First-principles data

compound, space group, case, measured, method, mean atomic volume [Å³/atom]
RbHgCrO4, C2/m, -, -, r2SCAN+rVV10, 17
cubic indium monophosphide, #216, under an applied pressure of 3 GPa, InP (F-43m) at ambient pressure: volume 25.03 Å³/atom (diffraction), PET-MAD-S 1.6+D3(BJ) (machine-learned potential), 24
shandite-type Ni3Sn2S2, -, under an applied pressure of 7.5 GPa, Ni3Sn2S2 (R-3m) at ambient pressure: volume 16.25 Å³/atom (diffraction), DFT (r2SCAN), 15
Mg2Ir5AlB2, #127, -, -, DFT (r2SCAN), 13
wurtzite SiGe, P63mc, -, -, DFT (r2SCAN), 21
K2PdBr4, P4/mmm, +3% uniaxial strain along [001], unstrained K2PdBr4 (P4/mmm): volume 33.79 Å³/atom (diffraction), DFT (LDA), 31
NaMn2CrO6, #193, -, -, r2SCAN+U, 12
sphalerite-type cadmium(II) telluride, -, -, volume 34.01 Å³/atom (diffraction), MACE-MPA-0 (machine-learned potential), 37
Rb2Mn(SO4)F3, P21/c, -, volume 16.07 Å³/atom (diffraction), r2SCAN+U+rVV10, 16
CeRh2Ga2, #129, -, -, DFT-PBE, 19
LaRuSi, #194, -, LaRuSi (P4/nmm): volume 20.92 Å³/atom (diffraction), PET-OMAD-S (machine-learned potential), 21
Sc3Mg2Hf2Al13, #123, -, -, DFT (r2SCAN), 18
Rb2OsNbO6, #166, -, -, DFT (r2SCAN), 14
NaSnP, #186, -, -, r2SCAN+rVV10, 25
ordered ZnSe0.5Te0.5, #115, -1.2% equibiaxial strain in (001), -, MACE-MPA-0 (machine-learned potential), 26
CsCdSb, #194, -, -, r2SCAN+rVV10, 40
NaCaCu2P2, P-3m1, -, -, DFT (r2SCAN), 18
L12 Ni3Ge, #221, -, -, DFT (r2SCAN), 11
δ-Al3Ni2, P-3m1, at 4 GPa, -, DFT (LDA), 13
CaV2O6, C2/m, -, -, r2SCAN+rVV10, 13
SrPd, #63, -, -, DFT (r2SCAN), 27
WAl2, I4/mmm, -, -, DFT (r2SCAN), 15
tetragonal lead(II) titanate, -, -2% equibiaxial strain in (001), "unstrained PbTiO3 (P4mm): volume 12.67 Å³/atom (158 K, diffraction)", LAK, 14
SrS5O16, P1, -, -, r2SCAN+rVV10, 14